DFT results

Formula  Symmetry  Case  Functional  Result  experimental value
simple hexagonal Si  P6/mmm  started as Cmcm  OFR2  average DOS within approximately ±0.4 eV of the Fermi level 0.390 states/eV per atom; total energy with respect to the P6/mmm structure 2.35 meV atom⁻¹  -
hexagonal ThCu2  P6/mmm, No. 191  -  PBEsol with spin–orbit coupling  plasma frequency 4.4 eV; square root of the mean-square Fermi velocity 0.44 ×10⁶ m/s; N(E_F) for both spins 0.72 per eV per atom; electron–phonon coupling constant λ 0.50; transport electron-phonon coupling constant 0.52; median phonon energy weighted by α_tr²F(ω)/ω 11 meV  -
BaMnP  P4/nmm  -  DFT (LDA)  average DOS within approximately ±0.2 eV of the Fermi level 0.837 states/eV per atom; spin polarization near the Fermi level -29.37 %; largest local spin magnetic moment μ_spin 1.392 μ_B  -
In6S7  P21/m  on the r2SCAN structure  hybrid DFT (HSE06)  calculated band gap 0.81 eV  band gap 0.64 eV (single crystal, electrical conductivity and Hall coefficient against temperature)